{"formula": "cubic Laves phase Mo2Zr", "case": "at 10 GPa", "xc": "DFT-LDA", "density of states N(E) averaged over approximately EF ± 0.2 eV [states/eV per atom]": 0.525}
{"formula": "CrB-type niobium monoboride", "xc": "DFT-LDA", "density of states N(E) averaged over approximately EF ± 0.2 eV [states/eV per atom]": 0.232, "mean Fermi velocity ⟨vF⟩ [10⁵ m/s]": 6.017}
{"formula": "Ag7Li", "sg": "Fm-3m, #225", "xc": "DFT (PBE)", "density of states N(E) averaged over approximately EF ± 0.2 eV [states/eV per atom]": 0.298}
{"formula": "Pd2Si2Sr", "sg": "I4/mmm, #139", "xc": "rSCAN", "density of states N(E) averaged over approximately EF ± 0.2 eV [states/eV per atom]": 0.534}
{"formula": "AlB2-type niobium diboride", "xc": "DFT-LDA", "density of states N(E) averaged over approximately EF ± 0.2 eV [states/eV per atom]": 0.327, "mean Fermi velocity ⟨vF⟩ [10⁵ m/s]": 8.495}
{"formula": "C2PSc2", "sg": "I4/mmm, #139", "case": "on the lattice of Sc2BC2", "xc": "r2SCAN meta-GGA", "density of states N(E) averaged over approximately EF ± 0.2 eV [states/eV per atom]": 0.295, "ħω_p (directional average) [eV]": 5.170, "unscreened plasma energy in the basal plane [eV]": 4.005, "Drude plasma energy ħω_p along the c axis [eV]": 6.936, "ρ0λ averaged over transport directions [10⁻¹⁶ Ω m²]": 13.01, "resistivity–mean free path product in the basal plane [10⁻¹⁶ Ω m²]": 17.99}
{"formula": "omega-zirconium", "sg": "P6/mmm, #191", "xc": "r2SCAN meta-GGA", "density of states N(E) averaged over approximately EF ± 0.2 eV [states/eV per atom]": 0.857, "mean Fermi velocity ⟨vF⟩ [10⁵ m/s]": 3.482}
{"formula": "AlB2-type scandium diboride", "case": "+1.6% biaxial strain in the (10-10) plane, other dimensions held", "xc": "optB88-vdW", "density of states N(E) averaged over approximately EF ± 0.2 eV [states/eV per atom]": 0.313, "mean Fermi velocity ⟨vF⟩ [10⁵ m/s]": 5.766}
{"formula": "Ga3Ta", "sg": "I4/mmm, #139", "xc": "optB88-vdW", "density of states N(E) averaged over approximately EF ± 0.2 eV [states/eV per atom]": 0.229}
{"formula": "TaNbCo6", "sg": "P4/mmm", "case": "+2.4% biaxial strain in the (100) plane", "xc": "DFT (PBE)", "density of states N(E) averaged over approximately EF ± 0.2 eV [states/eV per atom]": 1.124, "strain energy [meV/atom]": 15.08, "average in-plane stress (σxx + σyy)/2 (tensile > 0) [GPa]": 8.064}
{"formula": "ordered Ta0.5Nb0.5B", "sg": "P4/mmm, #123", "case": "on the lattice of TaNbC2", "xc": "r2SCAN meta-GGA", "density of states N(E) averaged over approximately EF ± 0.2 eV [states/eV per atom]": 0.174, "mean Fermi velocity ⟨vF⟩ [10⁵ m/s]": 5.966}
{"formula": "B20 AlPt", "xc": "optB86b-vdW", "density of states N(E) averaged over approximately EF ± 0.2 eV [states/eV per atom]": 0.176}
{"formula": "BC2Sc2", "sg": "I4/mmm, #139", "xc": "vdW-DF-C09", "density of states N(E) averaged over approximately EF ± 0.2 eV [states/eV per atom]": 0.362}
{"formula": "AgMo", "sg": "P4/nmm, #129", "xc": "r2SCAN meta-GGA", "density of states N(E) averaged over approximately EF ± 0.2 eV [states/eV per atom]": 0.755, "mean Fermi velocity ⟨vF⟩ [10⁵ m/s]": 4.204}
{"formula": "fcc aluminium", "case": "-0.75% biaxial strain in the (001) plane", "xc": "DFT (PBEsol)", "density of states N(E) averaged over approximately EF ± 0.2 eV [states/eV per atom]": 0.382, "mean Fermi velocity ⟨vF⟩ [10⁵ m/s]": 14.86, "ħω_p (directional average) [eV]": 12.44, "unscreened plasma energy in the basal plane [eV]": 12.41, "Drude plasma energy ħω_p along the c axis [eV]": 12.50, "ρ0λ averaged over transport directions [10⁻¹⁶ Ω m²]": 5.006, "experimental value": "unstrained Al (Fm-3m): plasma energy = 15.1 eV (Drude plasma energy), plasma energy = 12.5 eV (298 K, intraband Drude strength, optical), plasma energy = 14.8 eV, product of resistivity and mean free path = 7.6 10⁻¹⁶ Ω m² (single crystal, by Fuchs' model, residual resistivity against thickness)"}
{"formula": "MoTa", "sg": "Cmmm, #65", "case": "on the lattice of WMo", "xc": "r2SCAN meta-GGA", "density of states N(E) averaged over approximately EF ± 0.2 eV [states/eV per atom]": 0.607, "mean Fermi velocity ⟨vF⟩ [10⁵ m/s]": 7.442, "ħω_p (directional average) [eV]": 8.311, "ρ0λ averaged over transport directions [10⁻¹⁶ Ω m²]": 6.502}
{"formula": "B2 PdCu", "sg": "Pm-3m", "xc": "optB86b-vdW", "density of states N(E) averaged over approximately EF ± 0.2 eV [states/eV per atom]": 0.669, "mean Fermi velocity ⟨vF⟩ [10⁵ m/s]": 3.775, "shear modulus (VRH average) [GPa]": 49.87, "Hill Young's modulus EH [GPa]": 136.3, "second-order elastic constant C11 [GPa]": 193.5, "second-order elastic constant C12 [GPa]": 157.7}
{"formula": "rutile VO2", "sg": "P42/mnm", "case": "on the lattice of TiO2", "xc": "r2SCAN meta-GGA", "density of states N(E) averaged over approximately EF ± 0.2 eV [states/eV per atom]": 0.489, "spin polarisation of the electronic states near the Fermi level [%]": 100, "maximum atom-resolved spin moment [μ_B]": 1.148}
{"formula": "A15 trivanadium silicide", "xc": "LDA (VWN)", "density of states N(E) averaged over approximately EF ± 0.2 eV [states/eV per atom]": 1.502}
{"formula": "Sb2GaAs3", "sg": "Imm2", "case": "on the lattice of In2GaAs3", "xc": "vdW-DF2", "density of states N(E) averaged over approximately EF ± 0.2 eV [states/eV per atom]": 0.498}
{"formula": "C3Ta2Zr", "sg": "I4/mmm, #139", "case": "on the lattice of Hf2ZrC3", "xc": "DFT (PBEsol)", "density of states N(E) averaged over approximately EF ± 0.2 eV [states/eV per atom]": 0.323}
{"formula": "TaWSi4", "sg": "C2/m", "case": "(100) surface, 8.0 Å film", "xc": "DFT (PBEsol)", "density of states N(E) averaged over approximately EF ± 0.2 eV [states/eV per atom]": 0.546}
{"formula": "rock-salt ZrN", "sg": "Fm-3m", "xc": "DFT-LDA", "density of states N(E) averaged over approximately EF ± 0.2 eV [states/eV per atom]": 0.317, "mean Fermi velocity ⟨vF⟩ [10⁵ m/s]": 10.59, "shear modulus (VRH average) [GPa]": 165.4, "Hill Young's modulus EH [GPa]": 415.7, "second-order elastic constant C11 [GPa]": 618.6, "second-order elastic constant C12 [GPa]": 117.4, "experimental value": "shear modulus = 153 GPa (rock salt, average shear modulus), Young's modulus = 510 GPa (fcc), C11 = 471 GPa (rock salt), C12 = 88 GPa (rock salt)"}
{"formula": "AlCOW", "sg": "P3m1, #156", "xc": "DFT (PBEsol)", "density of states N(E) averaged over approximately EF ± 0.2 eV [states/eV per atom]": 0.428, "mean Fermi velocity ⟨vF⟩ [10⁵ m/s]": 3.306, "ħω_p (directional average) [eV]": 3.540, "unscreened plasma energy in the basal plane [eV]": 3.829, "Drude plasma energy ħω_p along the c axis [eV]": 2.875, "ρ0λ averaged over transport directions [10⁻¹⁶ Ω m²]": 14.55}
{"formula": "fluorite-type AuIn2", "case": "-1% uniaxial strain along [001]", "xc": "DFT (PBEsol)", "density of states N(E) averaged over approximately EF ± 0.2 eV [states/eV per atom]": 0.343, "mean Fermi velocity ⟨vF⟩ [10⁵ m/s]": 11.54, "ħω_p (directional average) [eV]": 7.397, "unscreened plasma energy in the basal plane [eV]": 7.409, "Drude plasma energy ħω_p along the c axis [eV]": 7.375, "ρ0λ averaged over transport directions [10⁻¹⁶ Ω m²]": 11.11}
{"formula": "yttrium disilicide", "sg": "P6/mmm, #191", "case": "on the lattice of YGa2", "xc": "r2SCAN meta-GGA", "density of states N(E) averaged over approximately EF ± 0.2 eV [states/eV per atom]": 0.576, "mean Fermi velocity ⟨vF⟩ [10⁵ m/s]": 7.336, "ħω_p (directional average) [eV]": 6.963, "unscreened plasma energy in the basal plane [eV]": 7.788, "Drude plasma energy ħω_p along the c axis [eV]": 4.915, "ρ0λ averaged over transport directions [10⁻¹⁶ Ω m²]": 8.389}
{"formula": "Ti2CAl MAX phase", "sg": "P63/mmc", "xc": "r2SCAN meta-GGA", "density of states N(E) averaged over approximately EF ± 0.2 eV [states/eV per atom]": 0.333}
{"formula": "cubic Laves phase Al2Lu", "sg": "Fd-3m, #227", "xc": "r2SCAN meta-GGA", "density of states N(E) averaged over approximately EF ± 0.2 eV [states/eV per atom]": 0.542, "shear modulus (VRH average) [GPa]": 73.46, "Hill Young's modulus EH [GPa]": 173.7, "second-order elastic constant C11 [GPa]": 200.2, "second-order elastic constant C12 [GPa]": 36.68, "second-order elastic constant C44 [GPa]": 68.41}
{"formula": "ordered RuGe0.5Si0.5", "sg": "Fm-3m, #225", "xc": "DFT (PBEsol)", "density of states N(E) averaged over approximately EF ± 0.2 eV [states/eV per atom]": 0.157, "mean Fermi velocity ⟨vF⟩ [10⁵ m/s]": 8.947, "shear modulus (VRH average) [GPa]": 100.0, "Hill Young's modulus EH [GPa]": 265.9, "second-order elastic constant C11 [GPa]": 486.0, "second-order elastic constant C12 [GPa]": 145.8}
{"formula": "shandite-type Ni3Sn2S2", "sg": "R-3m", "case": "+2.4% uniaxial strain along [0001], other dimensions held", "xc": "LDA+SOC", "density of states N(E) averaged over approximately EF ± 0.2 eV [states/eV per atom]": 0.545}
{"formula": "fluorite-type Ga2Pt", "case": "-3% biaxial strain in the (110) plane, other dimensions held", "xc": "DFT-LDA", "density of states N(E) averaged over approximately EF ± 0.2 eV [states/eV per atom]": 0.355, "mean Fermi velocity ⟨vF⟩ [10⁵ m/s]": 10.99}
{"formula": "AlB2-type titanium diboride", "sg": "P6/mmm, #191", "case": "-4.5% biaxial strain in the (0001) plane", "xc": "DFT (PBE)", "density of states N(E) averaged over approximately EF ± 0.2 eV [states/eV per atom]": 0.112}